When tetragonal MgMn2Zr3 (P4/mmm, tetragonal) is calculated with r2SCAN, the bulk modulus is 74 GPa. When W2MoSe4S2 (P3m1) is calculated with r2SCAN, the no is 3.767 and the index of refraction for c-polarized light is 2.317. When the TaSe2–1L SnSe2 interface is calculated with r2SCAN+rVV10, the work of separation without relaxation is 0.258 J m-2, the out-of-plane spacing between the 2D layer and the electrode is 3.398 Å, the WF of the contact is 5.604 eV and the vacuum level shift on adding the 2D layer is -0.045 eV. In the lab, (NH4)2Mn(H2P2O7)2·2H2O (P-1) shows a volume of 9.83 Å³/atom (diffraction). When triclinic (NH4)2Mn(H2P2O7)2·2H2O (P-1, triclinic) is calculated with r2SCAN+U+rVV10, the V/N is 9.3 Å^3/atom. We ran r2SCAN on monoclinic AcF8Sb (P21/m, monoclinic) and found that its energy above the ground-state hull is 0.0 meV/atom, its energy of cohesion is 4.60 eV atom⁻¹, its theoretical density is 5.06 g/cm³ and its DFT+SOC formation energy is -3.279 eV atom⁻¹. When Ca2Ag7 (Cmcm) is calculated with r2SCAN, the bulk modulus is 71 GPa. We ran G0W0@r2SCAN on Ba3N (P63/mcm) (start: r²SCAN) and found that its G0W0 quasiparticle lifetime of electrons 2 eV above the Fermi level is 1.9 fs, its inelastic mean free path (IMFP) of 2 eV electrons from G₀W₀ is 0.5 nm, its G0W0 quasiparticle lifetime of holes 2 eV below the Fermi level is 6.8 fs, its hole IMFP at 2 eV (G0W0) is 0.6 nm and its inelastic mean free path (IMFP) of 5 eV electrons from G₀W₀ is 0.2 nm. When tetragonal Au2RuZr (P4/mmm, tetragonal) is calculated with r2SCAN, the unscreened Drude plasma frequency ħω_p is 2.57 eV, the ħω of the lowest plasmon is 12.47 eV, the solar absorptance αs (opaque) is 39 %, the visible light transmittance of a 10 nm film is 7 %, the spectral width of the hyperbolic regime is 0.00 eV and the interband ε2 averaged over 800–2500 nm is 26. When rhombohedral Ir4Sb5Te3 (R3, rhombohedral) is calculated with r2SCAN, the net magnetic moment μ is 0.00 μB per atom. When cubic LuPd(110) covered by orthorhombic Ni2Si(101) is calculated with r2SCAN+rVV10, the W_sep is 3.23 J m-2, the shortest nearest-neighbor distance across the interface is 2.37 Å and the work function of the film minus that of the substrate is 1.42 eV. When tetragonal BeMgP4Sn2 (I-4, tetragonal) is calculated with r2SCAN+rVV10, the r2SCAN phonon thermal conductivity in the a direction at 300 K from Boltzmann transport theory is 20.64 W/(m·K), the component of the lattice thermal conductivity tensor along b at 300 K (DFT-r2SCAN, BTE) is 20.64 W/(m·K), the κph ∥ c (300 K, BTE, r2SCAN) is 19.65 W/(m·K), the MFP below which phonons contribute 50% of κ_lat at 300 K (r²SCAN, BTE) is 271.8 nm, the κL (avg., isotopically pure, 300 K, r2SCAN-BTE) is 22.03 W/(m·K) and the four-phonon contribution to the total scattering rate of heat-carrying phonons at 300 K (BTE, r2SCAN) is 6.0 %. When monoclinic AgMgPt (C2/m, monoclinic) is calculated with r2SCAN, the interband imaginary permittivity ε″ at 3 eV is 7.6 and the interband imaginary permittivity ε″ at 5 eV is 4.8.